Calculated properties

compound	space group	method	remark	result	experiment
Ba₂LaTaO₆	R-3	DFT-r2SCAN	-	isochoric heat capacity (50 K) 64 J/(mol K); isochoric heat capacity (100 K) 123 J/(mol K); isochoric heat capacity (200 K) 184 J/(mol K); isochoric heat capacity (298 K) 212 J/(mol K); isochoric heat capacity (600 K) 238 J/(mol K); isochoric heat capacity (1000 K) 245 J/(mol K)	-
Cu₃Ir₄	I4/mmm	PBEsol+DMFT	-	electronic heat capacity coefficient γ 12.096 mJ/(mol K²)	-
Au	Fm-3m	DFT-r2SCAN	-	mean linear thermal expansion coefficient at 300 K 17.97 10⁻⁶/K; mean Grüneisen parameter at 300 K 3.542; heat capacity at constant pressure at 300 K 26.18 J/(mol K); entropy at 298.15 K 50.38 J/(mol K)	linear thermal expansion coefficient 14.5 10⁻⁶/K (298 to 523 K), Grüneisen parameter 3.04 (from cV/beta extrapolated to 0 K), heat capacity 25.4 J/(mol K) (298.15 K, evaluated compilation), standard entropy 47.4 J/(mol K) (fcc, 298 K)
ErCo12B6	R-3m	DFT-r2SCAN	-	energy above hull 29 meV/atom; states at Fermi level 0.59 per eV per atom; unenhanced Sommerfeld coefficient 26.6 mJ/(mol K²); density 8.46 g/cm³; net moment without 4f moments 9.57 μB per formula unit	-
MgCoSn₄	P4/mmm	DFT-r2SCAN	-	energy above hull 121 meV/atom; cohesive energy 3.19 eV/atom; states at Fermi level 0.50 per eV per atom; unenhanced Sommerfeld coefficient 7.08 mJ/(mol K²); density 6.49 g/cm³	-
MgAg₂Ga₄	Imm2	DFT-r2SCAN	-	energy above hull 133 meV/atom; cohesive energy 2.63 eV/atom; states at Fermi level 0.36 per eV per atom; unenhanced Sommerfeld coefficient 5.88 mJ/(mol K²); density 6.60 g/cm³	-
YFe₂Si₂	I4/mmm	DFT-r2SCAN	-	energy above hull 0.0 meV/atom; cohesive energy 5.14 eV/atom; states at Fermi level 0.27 per eV per atom; unenhanced Sommerfeld coefficient 3.15 mJ/(mol K²); density 5.47 g/cm³	-
a-Al₀.₅Y₀.₂₈Sc₀.₁₃La₀.₀₉Ox	-	r²SCAN+rVV10	a learned potential made the glass	vibrational entropy at 300 K 2.09 k_B per atom; zero-point energy 75.6 meV/atom	-